Task: estimate the DFT-PBEsol result for rhombohedral GeN2Zn (#160) (at 12 GPa).
Answer: lowest zone-center optical phonon frequency (negative if imaginary) 110.7 cm^-1

Task: estimate the Tersoff (force field) result for zincite (OZn) (+1% biaxial strain in the (0001) plane).
Answer: atomic volume 11.9 Å³/atom
As measured, unstrained OZn (P63mc) has a volume of 11.90 Å³/atom (293 K, diffraction).

Task: estimate the DFT-PBEsol result for rhombohedral AgAl6 (#148).
Answer: length of lattice vector a 7.546 Å, unit-cell parameter c 6.951 Å, calculated density 3.921 g/cm³ and avg. NN distance rNN 2.823 Å

Q: What does DFT-r2SCAN give for BaPb2V2O8 (R-3m)?
A: The atomic volume is 14.8 Å³/atom.

Q: What does r2SCAN+U give for VBr2 (Pnnm)?
A: The calculated density is 4.57 g/cm³.
Experimentally, VBr2 (P-3m1) has a density of 4.58 g/cm³ (298 K).

Q: What does DFT-r2SCAN give for cubic In2S4Zn (#227)?
A: The magnetic moment per atom is 0.00 Bohr magnetons per atom.

Q: What does DFT-r2SCAN give for rhombohedral H3Zr (#167)?
A: The calculated density is 5.22 g/cm³, the cohesive energy is 3.45 eV/atom and the electronic density of states at the Fermi level N(EF) is 0.243 per eV per atom.

Q: What does DFT-PBE give for tetragonal Os2Pt2ScTa3 (#123)?
A: The magnetic moment per atom is 0.00 Bohr magnetons per atom.